DFT results

[HSE06] Mg2NiO3 (space group No. 71): calculated band gap = 5.24 eV
[r2SCAN] Ni5CuGa3 (space group No. 193): calculated band gap = 0.00 eV
[HSE06] Ba3CrZr2O9 (space group No. 12): calculated band gap = 2.13 eV
[HSE06] B4O3N2 (space group Fmm2): calculated band gap = 5.59 eV
[G0W0 from r2SCAN, plus r2SCAN's shift by spin-orbit coupling] orthorhombic SrHfO3 (space group No. 62), r²SCAN-relaxed geometry: calculated band gap = 6.47 eV [measured: SrHfO3 (Pnma): band gap 6.1 eV (film, spectroscopic ellipsometry)]
[vdW-DF2] LaPt4AuGa2 (space group No. 166), lattice parameters set to LaPt4CuGa2 values: calculated band gap = 0.00 eV
[r2SCAN+rVV10] Rb4LaAc3S8 (space group No. 166): calculated band gap = 3.07 eV
[PBEsol] SrCdO2 (space group R-3m): calculated band gap = 1.74 eV
[r2SCAN+rVV10] Li10Ca9B48Te2F10 (space group No. 123), nonmagnetic calculation: calculated band gap = 0.00 eV
[r2SCAN+rVV10] KPbLaCl6 (space group No. 102): calculated band gap = 4.55 eV
[G0W0 from r2SCAN] Bi3(TeO6)(BO3) (space group No. 173), r²SCAN-relaxed geometry: calculated band gap = 4.50 eV
[HSE06] Mg2Cd3Se3Te2 (space group No. 160), (11-20) slab, 6.6 Å thick layer: calculated band gap = 2.54 eV